Simulation summary

When LiFeP2O7 (P21) is measured, the ordered moment is 4.6 μB (for Fe, at 1.5 K). With r²SCAN+U, we obtain for LiFeP2O7 (Aem2) a site magnetic moment (max.) of 3.64 μ_B, a magnetisation μ0M of 0.00 T and an E(lowest non-FM order) − E(FM) of -215 meV per magnetic atom.
With r²SCAN+U, we obtain for BaCuFeF6 (P2_1/c, #14) (remark: the magnetic order is undecided) a site magnetic moment (max.) of 3.75 μ_B, a magnetisation μ0M of 0.46 T, an absolute value of the spin polarization at EF of 100 % and an E(lowest non-FM order) − E(FM) of 0.0 meV per magnetic atom.
With r²SCAN+U+rVV10, we obtain for Li2CrSi4O10 (P-1, #2) a site magnetic moment (max.) of 2.98 μ_B, a magnetisation μ0M of 0.00 T and an E(lowest non-FM order) − E(FM) of -1 meV per magnetic atom.
With r2SCAN, we obtain for SrLa2Ge2Si (Cmcm, #63) a site magnetic moment (max.) of 0.09 μ_B, a magnetisation μ0M of 0.00 T, an absolute value of the spin polarization at EF of 0.00 % and an E(lowest non-FM order) − E(FM) of -6 meV per magnetic atom.
With r2SCAN, we obtain for Mn3Pd7 (C2/m, #12) a site magnetic moment (max.) of 4.20 μ_B, a magnetisation μ0M of 0.00 T, an absolute value of the spin polarization at EF of 0.00 % and an E(lowest non-FM order) − E(FM) of -46 meV per magnetic atom.
When NaMnO2 (C2/m) is measured, the ordered moment is 2.92 μB (for Mn). With r²SCAN+U, we obtain for β-NaMnO2 a site magnetic moment (max.) of 3.31 μ_B, a magnetisation μ0M of 0.00 T and an E(lowest non-FM order) − E(FM) of -75 meV per magnetic atom.
With r²SCAN+rVV10, we obtain for Hf2TiN (P63/mmc) (remark: the magnetic order is undecided) a site magnetic moment (max.) of 0.17 μ_B, a magnetisation μ0M of 0.00 T, an absolute value of the spin polarization at EF of 0.00 % and an E(lowest non-FM order) − E(FM) of -0.5 meV per magnetic atom.
With r2SCAN, we obtain for SrMn7O12 (Im-3, #204) a site magnetic moment (max.) of 3.37 μ_B, a magnetisation μ0M of 1.56 T and an absolute value of the spin polarization at EF of 100 %.
With r2SCAN, we obtain for La3ScGe3 (P-62m) (remark: the magnetic order is undecided) a site magnetic moment (max.) of 0.05 μ_B, a magnetisation μ0M of 0.01 T, an absolute value of the spin polarization at EF of 9 % and an E(lowest non-FM order) − E(FM) of 2 meV per magnetic atom.
Calculations on Hf3ZrCrFeAl6 (P3m1, #156) with r2SCAN yield a site magnetic moment (max.) of 2.89 μ_B, a magnetisation μ0M of 0.06 T, an absolute value of the spin polarization at EF of 38 % and an E(lowest non-FM order) − E(FM) of -71 meV per magnetic atom.
With r2SCAN, we obtain for V3PdAu2 (C2/m, #12) a site magnetic moment (max.) of 1.59 μ_B, a magnetisation μ0M of 0.00 T and an absolute value of the spin polarization at EF of 0.00 %.
Calculations on zincblende CoN with r2SCAN yield a site magnetic moment (max.) of 1.12 μ_B, a magnetisation μ0M of 0.00 T, an absolute value of the spin polarization at EF of 0.00 % and an E(lowest non-FM order) − E(FM) of -37.1 meV per magnetic atom.
With r²SCAN+rVV10, we obtain for V2AlAs3 (Amm2) (remark: the magnetic order is undecided) a site magnetic moment (max.) of 1.73 μ_B, a magnetisation μ0M of 0.03 T, an absolute value of the spin polarization at EF of 2 % and an E(lowest non-FM order) − E(FM) of -39 meV per magnetic atom.
Measurements on CeMnNi4 (F-43m) find a net moment of 0.823 μB/atom (at 2 K, by magnetisation measurements). With r2SCAN, we obtain for CeMnNi4 (F-43m, #216) a site magnetic moment (max.) of 4.12 μ_B, a magnetisation μ0M of 0.71 T, an absolute value of the spin polarization at EF of 49 % and an E(lowest non-FM order) − E(FM) of 100 meV per magnetic atom.
Experimentally, Co2FeGe (Fm-3m) has a saturation moment per atom of 1.425 μB (full-Heusler). With r2SCAN, we obtain for Heusler Co2FeGe (Fm-3m) a site magnetic moment (max.) of 3.12 μ_B, a magnetisation μ0M of 1.51 T, an absolute value of the spin polarization at EF of 100 % and an E(lowest non-FM order) − E(FM) of 179 meV per magnetic atom.
Calculations on Cu3MoO6 (Ia-3, #206) with r²SCAN+U yield a site magnetic moment (max.) of 0.68 μ_B, a magnetisation μ0M of 0.00 T and an E(lowest non-FM order) − E(FM) of -5 meV per magnetic atom.
Calculations on Ac2MnO5 (Pnma, #62) with r²SCAN+rVV10 yield a site magnetic moment (max.) of 2.40 μ_B, a magnetisation μ0M of 0.00 T and an E(lowest non-FM order) − E(FM) of -13 meV per magnetic atom.
Calculations on CaEuN2 (C2/m, #12) with r²SCAN+rVV10 yield a site magnetic moment (max.) of 6.32 μ_B, a magnetisation μ0M of 0.00 T, an absolute value of the spin polarization at EF of 0.00 % and an E(lowest non-FM order) − E(FM) of -33 meV per magnetic atom.
Calculations on Mg3V2O5 (C2/m) with r²SCANh yield a site magnetic moment (max.) of 2.17 μ_B, a magnetisation μ0M of 0.00 T and an E(lowest non-FM order) − E(FM) of -224 meV per magnetic atom.
With r2SCAN, we obtain for SrCaFe2As3P (Pm, #6) a site magnetic moment (max.) of 2.75 μ_B, a magnetisation μ0M of 0.00 T, an absolute value of the spin polarization at EF of 0.00 % and an E(lowest non-FM order) − E(FM) of -288 meV per magnetic atom.
Calculations on CoRhGe2 (P2_1/m, #11) with r2SCAN yield a site magnetic moment (max.) of 1.09 μ_B, a magnetisation μ0M of 0.00 T, an absolute value of the spin polarization at EF of 0.00 % and an E(lowest non-FM order) − E(FM) of -72 meV per magnetic atom.
With r²SCAN+U, we obtain for Ni3CoFeRuO8 (R3m, #160) a site magnetic moment (max.) of 3.73 μ_B, a magnetisation μ0M of 0.00 T and an E(lowest non-FM order) − E(FM) of -148.6 meV per magnetic atom.
With r2SCAN, we obtain for CuVMo3S8 (R3m) a site magnetic moment (max.) of 1.53 μ_B, a magnetisation μ0M of 0.10 T and an E(lowest non-FM order) − E(FM) of 4 meV per magnetic atom.
Calculations on Fe5Ir (Cmmm, #65) with r2SCAN yield a site magnetic moment (max.) of 2.92 μ_B, a magnetisation μ0M of 2.30 T, an absolute value of the spin polarization at EF of 44 % and an E(lowest non-FM order) − E(FM) of 153 meV per magnetic atom.
With r²SCAN+U, we obtain for IrV2O6 (P-31m, #162) a site magnetic moment (max.) of 0.85 μ_B, a magnetisation μ0M of 0.13 T and an absolute value of the spin polarization at EF of 100 %.
With r2SCAN, we obtain for NaBiMo2O6 (Fm-3m, #225) a site magnetic moment (max.) of 0.58 μ_B, a magnetisation μ0M of 0.00 T, an absolute value of the spin polarization at EF of 0.00 % and an E(lowest non-FM order) − E(FM) of -32 meV per magnetic atom.
Calculations on LaNb2O6 (Pnma, #62) with r2SCAN (remark: the magnetic order is undecided) yield a site magnetic moment (max.) of 0.20 μ_B, a magnetisation μ0M of 0.00 T, an absolute value of the spin polarization at EF of 0.00 % and an E(lowest non-FM order) − E(FM) of -6 meV per magnetic atom.
Calculations on CrC3O6 (R-3c, #167) with r²SCAN+U+rVV10 yield a site magnetic moment (max.) of 2.43 μ_B, a magnetisation μ0M of 0.00 T and an E(lowest non-FM order) − E(FM) of -9 meV per magnetic atom.
With r²SCAN+U+rVV10, we obtain for Bi2FeO5 (P1, #1) (remark: the magnetic order is undecided) a site magnetic moment (max.) of 3.86 μ_B, a magnetisation μ0M of 0.15 T and an E(lowest non-FM order) − E(FM) of -52 meV per magnetic atom.
Experiment gives Fe2O3 (R-3c) an ordered moment of 4.22 μB (for Fe) and a saturation magnetisation of 0.00314 T (α (hematite, corundum type), weak moment of canted antiferromagnet). Calculations on alpha-Fe2O3 (R-3c) with r²SCAN+U yield a site magnetic moment (max.) of 3.89 μ_B, a magnetisation μ0M of 0.00 T and an E(lowest non-FM order) − E(FM) of -253.8 meV per magnetic atom.
With r²SCAN+U, we obtain for Ag6MgMo10O33 (P1, #1) a site magnetic moment (max.) of 0.42 μ_B, a magnetisation μ0M of 0.00 T and an E(lowest non-FM order) − E(FM) of -1 meV per magnetic atom.
With r²SCAN+U, we obtain for Sr2La2CoW2O12 (R-3m, #166) (remark: the magnetic order is undecided) a site magnetic moment (max.) of 2.59 μ_B, a magnetisation μ0M of 0.14 T and an E(lowest non-FM order) − E(FM) of 0.0 meV per magnetic atom.